Calculated properties

## Ag2Al (Cmmm)
PET-MAD-S 1.6 (machine-learned potential) results
softest optical mode frequency at q = 0 (negative if unstable): 69.28 cm^-1

## Y2Zn5Al3 (#72)
r2SCAN results
Re ε_r at 633 nm wavelength: 1.0
imaginary part of the dielectric constant at a wavelength of 633 nm: 19

## Nb3Co8Pt (#156)
r2SCAN results
magnetic polarization J: 1.05 T
DOS spin polarization at E_F: -20 %

## CaLaRhPt (#38)
r2SCAN results
V_zz(Rh): 6.34 ×10²¹ V/m²
EFG asymmetry parameter η at the Rh site: 0.84

## Bi2SeS2 (Immm)
r2SCAN+rVV10 results
distance to the convex hull: 81 meV atom⁻¹
cohesive energy per atom: 3.16 eV per atom
crystallographic density D_x: 6.33 g/cm3
formation energy with SOC: -0.243 eV per atom

## tetragonal FePd(001)/hexagonal ZnO(11-20)
r2SCAN+rVV10 with HSE06 band edges results
remark: this method failed a lab check: a barrier's change between two metals on one substrate
E_c − E_F at the interface: 0.04 eV
E_F − E_v at the interface: 2.48 eV

## ordered ZnSn0.5Ge0.5N2 (#31)
r2SCAN results
remark: signs depend on the cell's orientation
purely electronic Pockels coefficient r13: -0.39 pm/V
purely electronic Pockels coefficient r23: -0.09 pm/V
purely electronic Pockels coefficient r33: -0.06 pm/V
purely electronic Pockels coefficient r51: -0.39 pm/V
purely electronic Pockels coefficient r42: -0.08 pm/V

## CeFeGa2 (#63)
PBEsol results
remark: without LO-TO splitting
highest Γ-point phonon frequency: 268 cm^-1

## PbVTeO6 (#163)
r2SCAN results
shortest Te–O distance: 1.93 Å
shortest V–O distance: 1.93 Å
shortest Pb–O distance: 2.57 Å

## RbBrO4 (Pnma)
r2SCAN results
elastic stiffness constant C11: 25.7 GPa
elastic stiffness constant C12: 18.6 GPa
elastic stiffness constant C13: 8.6 GPa
elastic stiffness constant C22: 25.7 GPa
elastic stiffness constant C23: 7.9 GPa
elastic stiffness constant C33: 34.2 GPa

## CuIn3Sb2Te2 (#115), carriers: electrons
HSE06 with spin-orbit coupling where it matters, over all directions results
m_e*: 0.05 m_0

## V3Mn8Ga (#156)
r2SCAN results
N_3d(E_F) of V in states/(eV·V atom): 0.90
N_3d(E_F) of Mn in states/(eV·Mn atom): 0.60
N_4s(E_F) of Ga in states/(eV·Ga atom): 0.034
N_4p(E_F) of Ga in states/(eV·Ga atom): 0.15

## SrZnMn(PO4)2 (#2)
r2SCAN+U results
magnetization M: 0.00 μB per atom

## ordered Pd3Ga0.75Al0.25 (#123)
r2SCAN results
Re ε_r at 633 nm wavelength: -2.0
imaginary part of the dielectric constant at a wavelength of 633 nm: 33

## tetragonal GeO2(110) deposited on cubic C(110)
r2SCAN+rVV10 results
minimum interfacial distance: 1.38 Å

## PtAu2 (#139)
r2SCAN results
DOS at the Fermi level (SOC included): 0.45 per eV per atom

## Li8CeO6 (#148)
r2SCAN shifted to the HSE06 gap results
RI (long-wavelength limit): 1.78
ion-clamped dielectric constant: 3.16
RI at 589 nm: 1.81
birefringence in the long-wavelength limit: 0.044
optical birefringence at 589 nm: 0.048
Abbe number V_d: 35

## YCoMnO5 (#55)
r2SCAN+U results
formation energy from the elements: -2.30 eV per atom

## Na3Fe2S4 (Pnma)
r2SCAN results
rms vibrational amplitude of Na in the a direction at 298 K: 0.150 Å
root mean square displacement (RMSD) of Na along the crystallographic b axis at 298 K: 0.160 Å
rms displacement of Na along c at 298 K: 0.163 Å
rms vibrational amplitude of Fe in the a direction at 298 K: 0.108 Å
root mean square displacement (RMSD) of Fe along the crystallographic b axis at 298 K: 0.097 Å
rms displacement of Fe along c at 298 K: 0.116 Å

## ScN (#187)
PBEsol results
softest optical mode frequency at q = 0 (negative if unstable): -224.6 cm^-1

## La4ZnGaO (#63)
r2SCAN results
plasma energy ħω_p: 2.47 eV
square root of the mean-square Fermi velocity: 2.88 ×10⁵ m/s
ρ_0λ product: 25.1 ×10⁻¹⁶ Ω m²
minimum unscreened plasma frequency: 2.26 eV
ω_p,max: 2.80 eV
figure of merit ρλ along the optimal transport axis: 20.7 ×10⁻¹⁶ Ω m²

## ordered Ga0.6Al0.4As0.6Sb0.4 (#8)
MGGAC results
m_e*: 0.28 m_0

## K14ZnGe16 (Pmn21)
r2SCAN results
volume per atom: 32.3 Å³/atom
expt.: volume 31.89 Å³/atom (150 K, diffraction)

## Y3Fe2Ru4 (#2)
r2SCAN+rVV10 results
shear modulus μ: 37 GPa
elastic modulus (E): 103 GPa

## Ba2MgGe2O7 (P-421m)
r2SCAN results
theoretical E_g^dir: 4.53 eV

## InSb3S6 (#36)
r2SCAN+rVV10 results
volume per atom: 26.1 Å³/atom

## TaMoS4 (#35)
HSE06 results
theoretical E_g^dir: 0.75 eV

## Ba3SrGa4Si4 (P-6m2), -0.75% uniaxial strain along [0001]
r2SCAN results
softest optical mode frequency at q = 0 (negative if unstable): -40.80 cm^-1

## Ca4AgIn3 (#123)
r2SCAN results
shortest Ca–Ag distance: 3.23 Å
shortest Ca–In distance: 3.30 Å

## PbInTe2 (#166)
r2SCAN+rVV10 results
crystallographic density D_x: 7.56 g/cm3
energy relative to competing phases: 58 meV atom⁻¹
cohesive energy per atom: 3.10 eV per atom
total DOS at the Fermi energy: 0.43 per eV per atom

## C12H30I4N2 (#12)
r2SCAN+rVV10 results
effective mass of holes at an angle of 32° to [10−1]: 7.1 m_0
effective mass of holes at an angle of 33° to [101]: 10 m_0
b-axis hole mass m_h,b: 21 m_0

## Ti4NbIr (#12)
r2SCAN results
formation energy from the elements: -0.39 eV per atom